According to DFT-HSE06, In3Al5As8 (C2) has a theoretical band gap of 1.8 eV. At the DFT-r2SCAN level, GaSi₃ (I4̄2d) shows a volume of 21 Å³/atom. According to DFT-r2SCAN, Sr₃Ag₂ (P4/mbm) has a nearest neighbours (Ag–Ag) of 2.90 Å and a nearest neighbours (Sr–Ag) of 3.42 Å. When Cs2NaLuCl6 (Fm-3m) is measured, the formation enthalpy is -2390 kJ/mol (ideal cryolite (elpasolite), cubic, single crystal, 298 K, solution calorimetry with thermochemical cycle). At the LAK level, Cs₂NaLuCl₆ double perovskite (Fm3̄m) (remark: doubtful: it includes the strain energy of another functional's geometry) shows a formation energy of -2.5 eV/atom. At the r2SCAN+U level, Ba₆UO₈ (Fm3̄m) shows an electrons outside the atoms per formula unit of 0.06. According to r2SCAN+U, Na₂CeYO₄ (P2/m) has an energy above hull of 37 meV/atom and a density of 4.79 g/cm³. According to r2SCAN+U, CsTl2NpCl6 (P21/c) has a net magnetic moment of 0.4 μB/atom. According to DFT-HSE06, the point defect Hᵢ in Bi₁₀Mo₃O₂₄ (C2) has a transition level above valence band (+1/0) of 2.94 eV, a transition level below conduction band (+1/0) of 0.87 eV, a transition level above valence band (0/-1) of 3.29 eV and a transition level below conduction band (0/-1) of 0.52 eV. At the DFT-r2SCAN level, Sr₂Be₂SnO₆ (R3̄m) shows an electrons per atom (filled shells, Sn 5s) of 0.6, a band centre from the valence band top (filled shells, Sn 5s) of -6.75 eV, an electrons per atom (filled shells, Sn 5p) of 1.0, a band centre from the valence band top (filled shells, Sn 5p) of -4.16 eV, an electrons per atom (filled shells, O 2p) of 5.2 and a band centre from the valence band top (filled shells, O 2p) of -2.20 eV. At the HSE06+D3(BJ) level, C₅H₃ClN₂O₂ (P1) shows a theoretical band gap of 3.8 eV. At the DFT-r2SCAN level, KNaNdTaO₅ (P4/nmm) shows an electron Frohlich coupling of 3.79, an electron polaron binding of 199 meV, an electron polaron mass of 2.2 m_e, a hole Frohlich coupling of 6.36 and a mean longitudinal polar phonon of 50 meV. At the r2SCAN+rVV10 level, C₂H₃MnN₉O (P2₁/c) shows a theoretical band gap of 2.9 eV. At the HSE06 + SOC level, valence-band holes in InAlO₃ (R3̄) shows a Seebeck coefficient at 600 K (doping 1e+18 per cm³) of 839 μV/K, a Seebeck coefficient at 600 K (doping 1e+19 per cm³) of 641 μV/K, a Seebeck coefficient at 600 K (doping 1e+20 per cm³) of 443 μV/K and a Seebeck coefficient at 600 K (doping 1e+21 per cm³) of 250 μV/K. At the DFT-r2SCAN level, LiAg(BF₄)₂ (P3̄m1) shows a volume of 12 Å³/atom. According to mBEEF, the (101̄0) Sc₂Au₃In surface (P3̄m1) (4.1 Å thick film) has a theoretical band gap of 0.0 eV. Experimentally, Ag2CO3 (P21/m) has a density of 6.08 g/cm³ (298 K). According to DFT-r2SCAN, silver carbonate (P2₁/m) has a shear modulus of 16.7 GPa, a Young's modulus of 46.2 GPa, a Poisson ratio of 0.38, a density of 6.10 g/cm³, a hydrostatic bulk modulus of 46.6 GPa and a universal anisotropy index of 5.8.